Computed values

Within PBE0, chromous chloride [#58] is found to have a calculated E_gap of 4.7 eV.
Within DFT-r2SCAN, CaAlSiH [#156] (temp. 300 K) is found to have an upper cut-off frequency enclosing 50% of the integrated spectral thermal conductivity κ(ω) for 100 nm grains of 114 cm-1 and an upper cut-off frequency enclosing 90% of the integrated spectral thermal conductivity κ(ω) for 100 nm grains of 215 cm-1.
hcp yttrium trihydride [#185] was studied in DFT-r2SCAN, where its cell volume per atom equals 10 Å^3/atom. When YH3 (P-3c1) is measured, the volume is 9.57 Å³/atom (diffraction).
Within DFT-r2SCAN, Na₈P₈O₂₄·6H₂O [#2] is found to have an avg. Bader vol. (Na) of 8.7 Å^3, an avg. Bader vol. (H) of 2.2 Å^3, an avg. Bader vol. (P) of 3.0 Å^3 and an avg. Bader vol. (O) of 18.0 Å^3.
Within DFT-r2SCAN, Ag₃ZnCr₈Se₁₆ [#160] is found to have a bulk elastic modulus of 73 GPa.
NbNi₄Zn [#216] was studied in DFT-r2SCAN, where its principal EFG component Vzz at the Nb site equals 0.00 ×10²¹ V/m², its principal EFG component Vzz at the Ni site equals -4.70 ×10²¹ V/m², its quadrupole asymmetry parameter for nickel equals 0.00, its modulus of the nickel nuclear quadrupole coupling e²Qq/h equals 18.4 MHz, its highest zero-field quadrupole resonance frequency of the Ni nuclei equals 9.21 MHz and its principal EFG component Vzz at the Zn site equals 0.00 ×10²¹ V/m².
Within PBE0, Mg8SiGe3O16 [Pm] is found to have a calculated E_gap of 6.4 eV.
CaAgInF₆ [#102] was studied in DFT-r2SCAN, where its conduction-band density-of-states effective mass equals 0.56 m₀, its conduction band effective density of states Nc at 300 K equals 1e+19 cm^-3, its ΔE to next CB equals 1.22 eV, its hole effective mass equals 5.1 m₀, its m*_DOS,h equals 22 m₀ and its effective density of states at the valence band edge at 300 K equals 2.7e+21 cm^-3.
TmPS [#62] was studied in DFT-r2SCAN, where its bulk elastic modulus equals 91 GPa.
Within DFT-PBEsol, Zn5Se4Te [I-4m2] (-1% biaxial strain in the (100) plane) is found to have a lowest optical phonon frequency at Γ (imaginary shown as negative) of 45.28 cm-1.
Lithium-site cadmium (Cd_{Li}) in cation-ordered rock-salt lithium orthoniobate (1 of 12 replaced) was studied in r2SCAN+D3(BJ), where its net μ_spin per cell equals 1 Bohr magnetons and its highest spin magnetic moment among all atomic sites equals 0.341 Bohr magnetons.
Zr on Y's site in 2H-YCuO2 [P63/mmc] was studied in DD-RSH-CAM, where its ε(1+/1-) − Ev equals 3.75 eV and its Ec − ε(1+/1-) equals 1.26 eV.
Zr₂Pd₉Zn [#123] was studied in DFT-r2SCAN, where its occupation n_4d per Zr atom equals 2.8, its occupied Zr 4d band centre relative to EF equals -3.10 eV, its occupation n_4d per Pd atom equals 9.3, its occupied Pd 4d band centre relative to EF equals -2.88 eV, its occupation n_3d per Zn atom equals 10 and its occupied Zn 3d band centre relative to EF equals -6.86 eV.
Within mBEEF, LaLuTa₂N₄O₂ [#42] is found to have a hole conductivity effective mass (directional harmonic mean) of 0.477 m₀ and a median optical excitation energy of 4.949 eV.
BaSrZn2SiGe [P3m1] was studied in WC, where its DOS near EF (about ±0.2 eV) equals 0.220 states/eV per atom.
Within DFT-r2SCAN, NaMoGa₂F₆ [#225] is found to have a me* of 0.53 m₀.